First-principles data

| Formula | Symmetry | System | Theory | Remark | Volume per atom [Å3/atom] | expt. |
|---|---|---|---|---|---|---|
| ScCdCsSeS2 | Cmc21 | - | hybrid DFT (HSE06) | - | 28.2 | - |
| ZrPtPdAu | Pmmm | - | hybrid DFT (HSE06) | doubtful: it relaxed to a cell whose proportions differ from the given one's by over 8% | 16.8 | - |
| Sn4Hg4EuSr | P4mm | - | DFT (r2SCAN) | - | 28.4 | - |
| Pt3Pd6Fe | P21/m | - | DFT (r2SCAN) | - | 14.8 | - |
| Ga2Ni3V | P4/mmm | - | DFT (r2SCAN) | - | 12.0 | - |
| Mg2FePt5 | Pbam | - | DFT (r2SCAN) | - | 15.0 | - |
| CV2 | P-3m1 | +2% uniaxial strain along [0001] | DFT (PBEsol) | - | 10.7 | unstrained CV2 (Pbcn): volume = 10.99 Å³/atom (diffraction) |
| ZnHg5S2Te4 | P3m1 | +1% [1-100] uniaxial strain | DFT (r2SCAN) | - | 31.2 | - |
| AlAuAgAsS4 | P1 | - | DFT (PBEsol) | - | 20.9 | - |
| Y2WCrC3 | Cm | - | DFT (r2SCAN) | - | 14.3 | - |
| ordered Ga0.5In0.5F2 | C2/c | - | DFT (PBEsol) | - | 14.2 | - |
| InLaS2 | R3m | - | DFT (r2SCAN) | - | 29.3 | - |
| niter (potassium nitrate) | - | - | r2SCAN+rVV10 | - | 14.9 | volume = 15.96 Å³/atom (298 K, diffraction) |
| FeCo6Pt7 | C2/m | +2% biaxial strain in the (001) plane | PET-OMat-S (machine-learned potential) | - | 13.8 | - |
| ScZn3GaSe6 | R3m | - | HSE06+D3(BJ) | - | 22.7 | - |
| Ga2SeTe2 | Cc | - | vdW-DF-cx | - | 29.9 | - |